Simulation summary

rhombohedral EuBiB2O6 (R-3, #148) was studied in the Hubbard-I limit (on PBEsol, with multiplets scaled to measurement), where its charge-transfer energy from the filled bands to the 4f shell equals 2.5 eV and its valence of the lanthanide in the Hubbard-I limit equals 3.

tetragonal AlRu2Ta (P4/mmm, #123) was studied in PBEsol, where its formation energy equals -0.65 eV/atom.

YCoIrB2 (F222) was studied in PBE, where its formation energy equals -0.63 eV/atom.

orthorhombic InBa2SbSe5 (Cmc2_1, #36) was studied in HSE06+D3, where its theoretical band gap equals 1.50 eV. Experimentally, it has a band gap of 1.92 eV (powder).

wurtzite CdS (+1% (0001) biaxial strain) was studied in PBE, where its volume equals 26.3 Å³/atom. When unstrained CdS (P63mc) is measured, the volume is 25.12 Å³/atom (diffraction).

Within HSE06, perovskite PdSrH3 is found to have a density of 5.85 g/cm³.

Mg2ZrBr6 (P3m1) was studied in HSE06 with spin-orbit coupling, where its band gap with spin-orbit coupling in HSE06 equals 1.55 eV, its spin splitting at the valence edge in HSE06 equals 106 meV, its spin splitting at the conduction edge in HSE06 equals 1 meV, its valley splitting of the valence edge in HSE06 equals 106 meV and its excess of the least direct gap over the band gap with spin-orbit coupling in HSE06 equals 0.21 eV.

Within PBEsol, tetragonal Bi2SrKO6 (I-42m, #121) is found to have a net magnetic moment of 0.00 μB/atom.